{"formula": "GdCu2O4", "sg": "I41/a", "xc": "HISS", "total magnetic moment per atom [Bohr magnetons per atom]": 1.14}
{"formula": "Fe2 Mn1 Sn1", "sg": "Cmcm", "xc": "r²SCAN", "total magnetic moment per atom [Bohr magnetons per atom]": 2.16, "experiment": "Fe2 Mn1 Sn1 (P63/mmc): saturation moment per atom 1.468 μB (polycrystal, 10 K)"}
{"formula": "NaCdBi", "sg": "P4/nmm", "xc": "r2SCAN+rVV10", "total magnetic moment per atom [Bohr magnetons per atom]": 0.00}
{"formula": "Fe4 Ga1 Ir2 Si1", "sg": "P-4m2", "xc": "r²SCAN", "total magnetic moment per atom [Bohr magnetons per atom]": 1.37}
{"formula": "Fe3CoAl4", "sg": "P4/mmm", "xc": "r²SCAN", "total magnetic moment per atom [Bohr magnetons per atom]": 0.12}
{"formula": "Ag1 F3 Fr1", "sg": "I4/mcm", "xc": "r²SCAN", "total magnetic moment per atom [Bohr magnetons per atom]": 0.00}
{"formula": "Fe2 K1 P2 Rb1", "sg": "P4mm", "xc": "r2SCAN+rVV10", "total magnetic moment per atom [Bohr magnetons per atom]": 0.00}
{"formula": "Co5 Nb1 Ti4", "sg": "P4/mmm", "xc": "GGA-PBEsol", "remark": "doubtful", "total magnetic moment per atom [Bohr magnetons per atom]": 0.19}
{"formula": "Pd5Cd2In", "sg": "I4/mmm", "xc": "r2SCAN+rVV10", "total magnetic moment per atom [Bohr magnetons per atom]": 0.00}
{"formula": "Ba2WPN5", "sg": "Pmc21", "xc": "r²SCAN", "total magnetic moment per atom [Bohr magnetons per atom]": 0.00}
{"formula": "Ge2 Mo1 O5", "sg": "P2_1/c", "xc": "r²SCAN", "total magnetic moment per atom [Bohr magnetons per atom]": 0.00}
{"formula": "Ac2 As1 Se1", "sg": "P4/mmm", "xc": "r²SCAN", "total magnetic moment per atom [Bohr magnetons per atom]": 0.00}